DFT results

Q: What does HSEsol give for lanthanum tantalate [C2/c, #15]?
A: The cell volume per atom is 13.4 Å³/atom.
Experiment gives LaTaO4 (Cmc21) a volume of 13.70 Å³/atom (diffraction).

Task: estimate the DFT (r2SCAN) result for La6PtO12 [R-3].
Answer: percentage change in lattice constant a for a volume change of 1% 0.32 and % change in c per 1% change in cell volume 0.35

Task: estimate the PBEsol+DMFT at 600 K with a fixed double counting result for Mn2VGe [I4/mmm] (double counting: fixed, bands: pbesol, kelvin: 600).
Answer: magnetic-ion share of the DMFT DOS at the gap edge where that share is smaller (0 if gapless or if a wide band sets the gap) 0.00 %

Task: estimate the r2SCAN+U result for Na4CoCr3O8 [C2/m].
Answer: magnetic polarization J 0.22 T

Task: estimate the DFT (r2SCAN) result for TiFeAs [P-62m].
Answer: electric field gradient Vzz at Ti 1.73 ×10²¹ V/m², EFG asymmetry parameter η at the Ti site 0.97, absolute value of the nuclear quadrupole coupling constant of titanium 10.3 MHz, highest Ti NQR frequency 1.98 MHz, electric field gradient Vzz at Fe -1.45 ×10²¹ V/m² and EFG asymmetry parameter η at the Fe site 0.22

Task: estimate the DFT (r2SCAN) result for La5Ge2C2 [Pbam].
Answer: phonon free energy at 50 K 35 meV per atom, phonon free energy at 100 K 30 meV per atom, phonon free energy at 200 K 6 meV per atom, phonon free energy at 298 K -27 meV per atom, phonon free energy at 600 K -172 meV per atom and phonon free energy at 1000 K -423 meV per atom

Q: What does r2SCAN+rVV10 give for MgTi4S7 [P-3m1]?
A: The density is 3.38 g/cm³, the energy relative to the most stable decomposition products is 140 meV per atom, the cohesive energy per atom is 5.12 eV atom⁻¹ and the density of states at the Fermi level is 0.38 per eV per atom.

Q: What does DFT (r2SCAN) give for barium gallate [Cmc2_1, #36]?
A: The refractive index na (E ∥ a) is 1.789, the nb is 1.832 and the refractive index for light polarized along the c axis is 1.818.

Task: estimate the DFT (PBEsol) result for CsCu2BiCl6 [R-3, #148] (-3% uniaxial strain along [0001]).
Answer: cell volume per atom 32.1 Å³/atom

Task: estimate the DFT (r2SCAN) result for SrPdIrO6 [P-31c, #163].
Answer: calculated VBM–CBM gap 0.70 eV

Task: estimate the DFT (PBEsol) result for anatase titanium dioxide.
Answer: wavenumber of the lowest-lying optical phonon at the Brillouin zone centre (negative if imaginary) 134.2 1/cm, Tr(κL)/3 at 300 K 9.594 W/m-K, lattice thermal conductivity perpendicular to the c axis at 300 K 11.36 W/m-K and isotopically pure lattice thermal conductivity κ_pure at 300 K, averaged over x, y and z 9.625 W/m-K
When TiO2 (I41/amd) is measured, the thermal conductivity is 13.9 W/(m K) (film, 345 nm, in the basal plane, 295 K, beam-offset time-domain thermoreflectance). When TiO2 (anatase, I41/amd) is measured, the thermal conductivity is 5.7 W/(m K) (300 nm polycrystalline sputtered film, through-thickness, electrical conductivity below 3 S/m, pulsed light heating thermoreflectance).

Task: estimate the DFT (r2SCAN) result for the Re/GaN(0001) metal-semiconductor junction.
Answer: interface energy 2.18 J/m²

Q: What does r2SCAN+U give for TlCdMoF7 [Cmcm, #63]?
A: The NV (300 K) is 6.4e+20 cm⁻³, the VB1–VB2 splitting in the spin channel of the VBM is 0.00 eV and the energy separation between the spin-up and spin-down valence-band maxima is 1.58 eV.

Q: What does r2SCAN+rVV10 give for C8H7BaNO5 [P-1, #2]?
A: The in-plane me* is 2.0 m_e, the electron DOS effective mass is 3.5 m_e, the 300 K effective density of conduction-band states NC is 1.7e+20 cm⁻³, the energy separation between the two lowest conduction bands is 0.10 eV, the effective mass of a hole (m*h) is 24 m_e and the hole effective mass parallel to the layers is 22 m_e.

Task: estimate the HSEsol result for TlSnPS4 [Pna2_1, #33].
Answer: cell volume per atom 24.6 Å³/atom

Q: What does MS-PBEl give for OsMnSn4 [I422, #97] (remark: doubtful: it includes the strain energy of another functional's geometry)?
A: The formation energy from the elements is -0.04 eV atom⁻¹.

Task: estimate the hybrid DFT (HSE06) result for Cd2ZnS2Te [P3m1] (+1.5% uniaxial strain along [1-100]).
Answer: calculated smallest valence-to-conduction band gap at the same k-point 0.508 eV

Task: estimate the DFT (r2SCAN) result for CrPt2Cu [I4/mmm, #139].
Answer: nearest-neighbour bond length d(Cr–Pt) 2.68 Å and nearest-neighbour bond length d(Pt–Cu) 2.68 Å

Q: What does r2SCAN + SOC give for LaMn3Ga4O12 [Im-3, #204]?
A: The m_orb(Mn) for M ∥ a is -0.010 μ_B.

Task: estimate the PBE0 result for Nd3Ga3Ge2O10S3 [P-62c, #190] (on the r2SCAN structure) (remark: 4f levels left out).
Answer: calculated VBM–CBM gap 5.31 eV

Q: What does DFT (r2SCAN) give for Rb6ZnCl8 [R-3, #148]?
A: The r2SCAN band gap without spin-orbit coupling is 4.99 eV.

Q: What does DFT (r2SCAN) give for a gold(110) slab [Im-3m, #229]?
A: The work function is 5.10 eV.
As measured, Au (fcc, Fm-3m) has a work function of 5.37 eV ((110) face).

Q: What does r2SCAN+rVV10 and r2SCAN give for ZnInGaSe4 [I-4, #82]?
A: The electron Fröhlich coupling constant is 0.393, the electron polaron stabilization energy is 11 meV, the e⁻ polaron eff. mass is 0.16 m_e, the hole Fröhlich parameter αh is 0.802 and the polaronic binding energy of a hole is 22 meV.

Q: What does r2SCAN + SOC give for K2Pb3F8 [C2/m]?
A: The energy separation of the spin-split valence bands is 0.00 meV, the coefficient α of the SOC-induced valence-band spin splitting is 0.00 eV Å, the conduction-band spin splitting is 0.00 meV and the coefficient α of the linear-in-k spin splitting in the conduction band is 0.00 eV Å.

Q: What does DFT (r2SCAN) give for CrTi on amorphous HfO2 (remark: a learned potential made the glass; this method failed a lab check: effective work function on HfO₂)?
A: The effective work function (EWF) is 3.62 eV.

Q: What does DFT (r2SCAN) give for a Nb2Co3Ge(10-10) slab [P6_3/mmc, #194] (4.2 Å film)?
A: The N(E) within ~0.2 eV of EF is 1.095 states/eV per atom.

Q: What does r2SCAN+U+rVV10 give for KAg2MnBr8 [P-1, #2]?
A: The cell volume per atom is 29.8 Å³/atom.

Task: estimate the DFT (r2SCAN) result for Ba4Ir3O10 [P2_1/c, #14].
Answer: r.m.s. amplitude of vibration of oxygen parallel to the a axis at 298 K 0.093 Å, RMS atomic displacement (O, b axis, 298 K) 0.102 Å and rms thermal displacement of O atoms parallel to c at 298 K 0.094 Å

Q: What does r2SCAN+rVV10 give for ordered Mg0.5Hg0.5Se [Cm, #8]?
A: The [101]-direction electron mass is 0.069 m_e, the [10−1]-direction electron mass is 0.18 m_e and the me* along b is 0.23 m_e.

Task: estimate the r2SCAN+U result for SrLa2GeO6 [C2/m] (no spin).
Answer: density 6.34 g/cm³

Q: What does OFR2 give for neutral V_{Sc} (site 1 of 3) in Sc7P3 [P6_3mc, #186] (40-atom cell)?
A: The N(E) within ~0.4 eV of EF is 0.950 states/eV per atom.

Task: estimate the DFT (r2SCAN) result for MgIn9Ga2 [P4/mmm, #123].
Answer: bare plasma frequency ωpl 7.79 eV, RMS Fermi velocity 11.9 ×10⁵ m/s, ρ·λ 10.3 ×10⁻¹⁶ Ω m², min. plasma freq. 6.97 eV, largest principal plasma frequency 8.17 eV and resistivity–mean free path product along the best axis 9.41 ×10⁻¹⁶ Ω m²